Calculations on tetragonal SrAg₉Zn₂ (I4₁/amd, no. 141) with GGA-PBEsol yield a formation energy of -0.12 eV per atom. With r²SCAN, we obtain for tetragonal Y₂Ni₂Au (P4/mbm, no. 127) an absorption of a small sphere in water (400 to 700 nm) of 19 μm²/μm³ and an absorption of a small sphere in water (700 to 1350 nm) of 5.4 μm²/μm³. With PET-OMat-S (machine-learned potential), we obtain for orthorhombic Cu₆GaSb (Pmm2, no. 25) a formation energy of 0.00 eV per atom. With r²SCAN, we obtain for tetragonal La₂Rh₃ZnSb₄ (P4̄m2, no. 115) a resistivity times mean free path along worst axis of 35.5 ×10⁻¹⁶ Ω m². Calculations on orthorhombic Sr₅Al₂As₆ (Pbam, no. 55) with r²SCAN+rVV10 yield a vibrational free energy (50 K) of 27 meV/atom, a vibrational free energy (100 K) of 23 meV/atom, a vibrational free energy (200 K) of 1 meV/atom, a vibrational free energy (298 K) of -31 meV/atom, a vibrational free energy (600 K) of -174 meV/atom and a vibrational free energy (1000 K) of -423 meV/atom. Calculations on UMoO5 (Pcca) with r²SCAN+U yield a highest phonon frequency of 1024 cm-1, a highest longitudinal phonon frequency at gamma of 987 cm-1, a mean phonon frequency of 342 cm-1, a Debye temperature of the mean phonon frequency of 657 K, a widest phonon gap of 93 cm-1 and a zero point energy of 63.7 meV/atom. Calculations on rutile GeO2 (P42/mnm) with r²SCAN yield an electronic permittivity of 4.03, a lowest optical vibration at Γ of 170 cm⁻¹, a highest vibration at Γ, with the longitudinal shift of 849 cm⁻¹ and a mean frequency of the polar vibrations of 352 cm⁻¹. In the lab, it shows an electronic permittivity of 4.4 (along c). Calculations on orthorhombic MnPt₇ (Cmmm, no. 65) (+1.5% biaxial strain in the (001) plane) with PBEsol+DMFT yield a largest lasting moment of a d shell in the paramagnet of 3.936 μB and a largest instantaneous moment of a d shell of 4.045 μB. Calculations on hexagonal Mg₃BiN (P6₃/mmc, no. 194) (temperature: 600, bands: hse06, carriers: holes, doping: 19) with strained cells' stresses (r²SCAN+rVV10) yield a longitudinal modulus, as AMSET was given it of 149 GPa. Calculations on orthorhombic ordered Sc₀.₄In₀.₆N (Imm2, no. 44) with r²SCAN yield a lowest optical phonon at the zone centre (negative if imaginary) of 79.42 cm⁻¹, a mean lattice thermal conductivity at 300 K of 38.44 W/(m K) and a mean lattice thermal conductivity at 300 K with a single isotope of each element of 38.59 W/(m K). Calculations on BaSrZrTaO6 (P4/nmm) (+2.25% shear strain between [001] and [110]) with HSE yield a density of states within about 0.4 eV of the Fermi level of 0.173 states/eV per atom, an energy relative to the unstrained cell of 1.614 meV/atom and a shear stress of 1.613 GPa. With r²SCAN, we obtain for Co5Ni2Rh2 (P-1) a volume of 11.6 Å³ per atom.